Reported measurements

composition, source, unit cell volume
"ZnGeP2 (chalcopyrite, I-42d, Z = 4, single crystal)", lab-measured, "319.8 Å³, or 19.99 Å³ per atom"
"Mn3InC (Pm-3m, 5 atoms per cell, room-temperature powder XRD)", lab-measured, "63.85 Å³, or 12.77 Å³ per atom"
"GdAl2 (MgCu2 type (C15), Fd-3m, 24 atoms per cell, X-ray diffraction)", lab-measured, "493.6 Å³, or 20.57 Å³ per atom"
"BaMgC2O6 (R32, hexagonal axes, 30 atoms per cell, diffraction)", lab-measured, "365.6 Å³, or 12.19 Å³ per atom"
"PdPb2 (Fe2B type, I4/mcm, 12 atoms per cell)", lab-measured, "271.9 Å³, or 22.66 Å³ per atom"
"CuH12C5SIN2 (P-1, 44 atoms per cell, 293 K, diffraction)", lab-measured, "511.7 Å³, or 11.63 Å³ per atom"
"CaHg2 (AlB2 type, P6/mmm, 3 atoms per cell)", lab-measured, "73.9 Å³, or 24.63 Å³ per atom"
"YbCu4Ag (F-43m, 24 atoms per cell, polycrystal, X-ray powder diffraction)", lab-measured, "353.3 Å³, or 14.72 Å³ per atom"
"Sb3O2F5 (P2/c, 40 atoms per cell, diffraction)", lab-measured, "670.2 Å³, or 16.76 Å³ per atom"
"Na2Sm2Ti3O10 (I4/mmm, 34 atoms per cell, powder XRD)", lab-measured, "408.4 Å³, or 12.01 Å³ per atom"
"BaY2CuO5 (Pnma, 36 atoms per cell, 293 K, diffraction)", lab-measured, "491.6 Å³, or 13.66 Å³ per atom"
"Zn2AsHO5 (Pnnm, 36 atoms per cell, 295 K, powder X-ray diffraction)", lab-measured, "429.9 Å³, or 11.94 Å³ per atom"
"BaP2Ir2 (I4/mmm, 10 atoms per cell, diffraction)", lab-measured, "195.8 Å³, or 19.58 Å³ per atom"
"BaY2CuO5 (Pnma, 36 atoms per cell, 293 K, diffraction)", lab-measured, "491.6 Å³, or 13.66 Å³ per atom"
"Ra (bcc, Im-3m, 2 atoms per cell)", lab-measured, "136.6 Å³, or 68.30 Å³ per atom"
"ZnGeAs2 (I-42d, 16 atoms per cell)", lab-measured, "358.5 Å³, or 22.40 Å³ per atom"
"NaPH6O6 (P212121, Z = 4, diffraction)", lab-measured, "547.1 Å³, or 9.77 Å³ per atom"
"Y3Ni6Al2 (Ce3Ni6Si2 type, Im-3m, Z = 4)", lab-measured, "714.5 Å³, or 16.24 Å³ per atom"
"FeV2O4 (H1_1 (spinel type), Fd-3m, Z = 8, diffraction)", lab-measured, "612 Å³, or 10.93 Å³ per atom"
"YbAg2 (Imma, 12 atoms per cell, diffraction)", lab-measured, "275.2 Å³, or 22.93 Å³ per atom"
"V (Im-3m, 2 atoms per cell, polycrystal, grazing-incidence X-ray diffraction)", lab-measured, "27.74 Å³, or 13.87 Å³ per atom"
"Cu2ZnSnSe4 (kesterite, I-4, Z = 2, X-ray diffraction)", lab-measured, "365.4 Å³, or 22.84 Å³ per atom"
"AsSe (P21/c, Z = 16, diffraction)", lab-measured, "852.8 Å³, or 26.65 Å³ per atom"
"Mg2Ni (Ca, P6222, 18 atoms per cell)", lab-measured, "306.5 Å³, or 17.03 Å³ per atom"
"K2UO4 (I4/mmm, Z = 2, diffraction)", lab-measured, "246.7 Å³, or 17.62 Å³ per atom"
"LaAl2Ge2 (P-3m1, Z = 1, powder, X-ray diffraction)", lab-measured, "112.1 Å³, or 22.43 Å³ per atom"
"CrSi2 (P6222, 9 atoms per cell, single crystal, grown from tin flux, composition CrSi1.96)", lab-measured, "108.2 Å³, or 12.02 Å³ per atom"
"NbB2 (AlB2 type, P6/mmm, Z = 1)", lab-measured, "27.37 Å³, or 9.12 Å³ per atom"
"C3H9O3N2 (P21/c, 68 atoms per cell, 295 K, diffraction)", lab-measured, "596.3 Å³, or 8.77 Å³ per atom"
"ReO3 (D0_9, Pm-3m, 4 atoms per cell)", lab-measured, "54.87 Å³, or 13.72 Å³ per atom"
"Al3P3H10C4NO13F (P-1, Z = 2, 293 K, diffraction)", lab-measured, "764.7 Å³, or 10.92 Å³ per atom"
"Hg3AsClO4 (P213, 36 atoms per cell, diffraction)", lab-measured, "588.3 Å³, or 16.34 Å³ per atom"